Calculated properties

Calculations on Cs3CoCl5 in I4/mcm with r²SCAN+U yield an atomic volume of 34.7 Å3/atom. Measurements on it find a volume of 33.52 Å³/atom (diffraction).
With PBE, we obtain for gallium antimonide an atomic volume of 30.0 Å3/atom.
Calculations on KLi2As in P63/mmc with r2SCAN yield an atomic volume of 24.0 Å3/atom.
With r2SCAN, we obtain for La3SiCl2 in Immm (no spin) an atomic volume of 27.3 Å3/atom.
With r²SCAN+rVV10, we obtain for CsMoI₄ in R3m an atomic volume of 42.0 Å3/atom.
With r2SCAN, we obtain for PtGaAl in P4₂/mmc an atomic volume of 17.2 Å3/atom.
Calculations on NaTi2O4 in Fd-3m with r2SCAN yield an atomic volume of 11.5 Å3/atom. Experiment gives NaTi2O4 (Pnma) a volume of 10.51 Å³/atom (diffraction).
Calculations on gold(I) sulfide in Pn-3m with PET-OMat-S (machine-learned potential) yield an atomic volume of 25.0 Å3/atom. When it is measured, the volume is 21.09 Å³/atom (diffraction).
Calculations on wurtzite magnesium telluride with PBEsol yield an atomic volume of 33.4 Å3/atom. Experiment gives it a volume of 33.00 Å³/atom (diffraction).
Calculations on CaMg₄ZnP₄ in Pm with r²SCAN+rVV10 yield an atomic volume of 19.7 Å3/atom.
With r2SCAN, we obtain for fluorite-type CoSi2 in Fm-3m (at 8 GPa) an atomic volume of 12.1 Å3/atom. In the lab, CoSi2 (Fm-3m) at ambient pressure shows a volume of 12.87 Å³/atom (diffraction).
Calculations on Ir2GeSi in P21/c with PBEsol yield an atomic volume of 14.8 Å3/atom.